Calculated properties

formula, space group, system, experiment, functional, remark, result
InAl3Te4, P63mc, -, -, r2SCAN+rVV10, without LO-TO splitting, highest-frequency Γ mode without LO–TO splitting 433 cm^-1
C28H22Ag2Cl2O8, "P-1, No. 2", -, -, r2SCAN+rVV10, -, elastic stiffness C11 25.1 GPa; elastic stiffness C12 12.3 GPa; elastic stiffness C13 13.4 GPa; elastic stiffness C22 21.9 GPa; elastic stiffness C23 13.1 GPa; elastic stiffness C33 25.8 GPa
Cu2NiSiS4, "Fmm2, No. 42", -, -, r2SCAN meta-GGA, -, total magnetic moment per atom 0.00 μB/atom
DyAu2In, "Fm-3m, No. 225", -, volume 20.40 Å³/atom (diffraction), SevenNet-l3i5 (machine-learned potential), -, atomic volume 21.5 Å³/atom
monoclinic BiVO4(010) on ferroelectric orthorhombic HfO2(100), -, -, -, r2SCAN+rVV10, -, interfacial work of separation 2.35 J/m2; shortest interatomic distance across the interface 2.23 Å; interfacial dipole energy -0.20 eV
MgZnO2, Pna21, "(010) surface, ending in MgZnO2 over MgZnO2, pattern: 2 of 2 that end so, from the bulk band edges", -, r2SCAN meta-GGA, -, surface ionisation energy 6.11 eV
tetragonal PbTiO3(100) deposited on Si(110), -, -, -, r2SCAN+rVV10 with HSE06 band edges, -, valence band lineup (PbTiO3 measured from Si) -1.89 eV; conduction band lineup (PbTiO3 measured from Si) -0.15 eV
Cs6Co3Br14, "P1, No. 1", -, -, r2SCAN+U+rVV10, -, electron occupation of the 5p subshell per cesium atom 6.0; occupied Cs 5p band center relative to the Fermi level -6.69 eV; electron occupation of the 3d subshell per cobalt atom 7.3; occupied Co 3d band center relative to the Fermi level -3.27 eV; electron occupation of the 4p subshell per bromine atom 5.6; occupied Br 4p band center relative to the Fermi level -1.29 eV
HfS3/SnS heterobilayer, -, -, -, r2SCAN+rVV10 with HSE06 band edges, -, conduction band lineup (HfS3 measured from SnS) -1.56 eV
Rb2CdP2O7, "P21/c, No. 14", -, -, HSE06 hybrid DFT, -, calculated E_gap 5.37 eV
Fe6RhPt5, Immm, -, -, r2SCAN meta-GGA, -, total magnetic moment per atom 1.82 μB/atom
Cs3AgO2, "Ibam, No. 72", -, -, MACE-MPA-0 (machine-learned potential), -, atomic volume 31.3 Å³/atom
Y2Ni3, "Immm, No. 71", -, -, r2SCAN meta-GGA, -, volume-normalised absorption cross-section of a small spherical particle in water over 400–700 nm 15 μm²/μm³; volume-normalised absorption cross-section of a small spherical particle in water over 700–1350 nm 5.0 μm²/μm³
AcFeCoB2, "I-4m2, No. 119", -, -, r2SCAN meta-GGA, -, modulus of the cobalt nuclear quadrupole coupling e²Qq/h 34.9 MHz; highest NQR transition frequency for Co 7.48 MHz; B-site V_zz 1.11 ×10²¹ V/m²; B-site field-gradient asymmetry parameter 0.22; modulus of the boron nuclear quadrupole coupling e²Qq/h 1.09 MHz; highest NQR transition frequency for B 0.551 MHz
Gd2Co3Zn14, "R-3m, No. 166", -, -, r2SCAN meta-GGA, -, elastic stiffness C11 184 GPa; elastic stiffness C12 70.1 GPa; elastic stiffness C13 52.8 GPa; elastic stiffness C33 194 GPa; elastic stiffness C44 48.5 GPa; elastic stiffness C14 5.0 GPa
Ba2ZrTiS6, "R-3m, No. 166", conduction-band electrons, -, HSE06 + spin-orbit coupling, -, max. power factor/τ (T = 600 K) 12 ×10¹⁰ W/(m K² s); max. power factor/τ (T = 900 K) 20 ×10¹⁰ W/(m K² s)
Nb3Cu, "P4/nmm, No. 129", -, -, MGGAC, -, density of states N(E) averaged over approximately E_F ± 0.2 eV 0.845 states/eV per atom
MgHf4N5, "I4/m, No. 87", -, -, r2SCAN meta-GGA, -, reflectivity for light of wavelength 450 nm 49 %; reflectivity for light of wavelength 550 nm 75 %; reflectivity for light of wavelength 633 nm 80 %; reflectivity for light of wavelength 650 nm 81 %
Y2MgAl2, P4/mbm, -, -, r2SCAN meta-GGA, -, ⟨q_Bader⟩(Y) 1.45 e; ⟨q_Bader⟩(Mg) 1.07 e; ⟨q_Bader⟩(Al) -1.98 e
BaHgIn3, "I4mm, No. 107", -, -, r2SCAN meta-GGA, -, hyperbolic bandwidth 0.00 eV; average interband ε₂ between 800 and 2500 nm 23
SnGe2As3, "C2/m, No. 12", for T = 600 K, -, r2SCAN+rVV10, -, κ_ph 5.0 W/m-K; isotopically pure κ_ph 5.1 W/m-K; κ_ph with boundary scattering for 100 nm grains 3.1 W/m-K; lattice heat diffusivity 3.1 mm²/s; volumetric specific heat at constant volume 1.62 MJ/(m³ K); mode-heat-capacity-weighted average anharmonic linewidth as a percentage of frequency 1.2
Sn2SbCl7, "C2/c, No. 15", -, -, r2SCAN+rVV10, -, electron occupation of the 3p subshell per chlorine atom 5.4; occupied Cl 3p band centre relative to the VBM -2.14 eV
Sr7CaMnFe7O24, R3m, -, -, r2SCAN+U, -, Sr 4d partial density of states at the Fermi level per eV per Sr atom 0.003; Ca 3d partial density of states at the Fermi level per eV per Ca atom 0.002; Mn 3d partial density of states at the Fermi level per eV per Mn atom 0.056; Fe 3d partial density of states at the Fermi level per eV per Fe atom 0.10; O 2p partial density of states at the Fermi level per eV per O atom 0.15
Mg4HfPd5, P4/mmm, -, -, r2SCAN meta-GGA, -, interband contribution to ε_2 at 3 eV 6.5; interband contribution to ε_2 at 5 eV 5.7